With DFT-r2SCAN, we obtain for PtAg₂Au (No. 12) a density of electronic states at ε_F of 0.34 per eV per atom. Calculations on CoTa₂F₁₂ (No. 2) with DFT-HSE06 yield an ion-clamped dielectric constant of 2.27, a refractive index n of 1.51, an optical birefringence of 0.008, a sub-gap reflectivity R of 0.041 and a clamped-ion polarisability of 13.9 Å³ per formula unit. With DFT-r2SCAN, we obtain for Pt₅InGe (No. 123) a total DOS at the Fermi energy calculated with SOC of 0.44 per eV per atom. With SevenNet-0 (machine-learned potential), we obtain for RbAcS₂ (No. 194) a frequency of the lowest Γ-point optical mode (negative values denote imaginary frequencies) of 24.41 cm^-1. Calculations on ScMg2Zn6 (P6/mmm) with DFT-r2SCAN yield an interband part of Im ε(ω) at a photon energy of 0.5 eV of 87, an interband part of Im ε(ω) at a photon energy of 0.75 eV of 55, an interband part of Im ε(ω) at a photon energy of 1 eV of 47, an interband part of Im ε(ω) at a photon energy of 1.25 eV of 46, an interband part of Im ε(ω) at a photon energy of 1.5 eV of 36 and an interband part of Im ε(ω) at a photon energy of 2 eV of 19. With r²SCAN+rVV10, we obtain for Tl₂TiBr₆ (No. 14) a formation enthalpy of -1.2 eV per atom. With DFT-r2SCAN, we obtain for the 155Gd Mössbauer spectrum of Gd3In (Pm-3m) an isomer shift δ at the Gd site referred to a source embedded in SmPd₃ of 0.17 mm/s, an e²qQ for Gd of 2.51 mm/s, an EFG V_zz (Gd) of 5.71 ×10²¹ V/m² and an EFG asymmetry parameter η at the Gd site of 0.00. With SCAN+rVV10, we obtain for YNbO₄ (No. 65) a volume per atom of 13 Å3/atom. Experiment gives YNbO4 (C2/c) a volume of 12.36 Å³/atom (diffraction). With DFT-r2SCAN, we obtain for RbAgHfSe₃ (152) (No. 63) a γ_surf of 0.3 J/m^2. Calculations on Mg₂MnTiN₄ (No. 10) with DFT-r2SCAN yield an elastic constant C11 of 467 GPa, an elastic constant C12 of 96.0 GPa, an elastic constant C13 of 88.3 GPa, an elastic constant C22 of 491 GPa, an elastic constant C23 of 82.2 GPa and an elastic constant C33 of 450 GPa. Calculations on holes in MgCdZn₂Te₄ (No. 121) with r²SCAN + spin-orbit coupling yield a thermopower at 900 K for a doping level of 1e+18 cm⁻³ of 642 μV K⁻¹, a thermopower at 900 K for a doping level of 1e+19 cm⁻³ of 444 μV K⁻¹, a thermopower at 900 K for a doping level of 1e+20 cm⁻³ of 253 μV K⁻¹ and a thermopower at 900 K for a doping level of 1e+21 cm⁻³ of 102 μV K⁻¹. With r²SCAN with HSE06 band edges, we obtain for the cobalt vacancy (V_Co) in AgCoO₂ (No. 194) (in the growth that favours it most) a defect formation energy at the valence band maximum (q = -2) of 6.84 eV and a defect formation energy at the valence band maximum (q = -3) of 8.97 eV.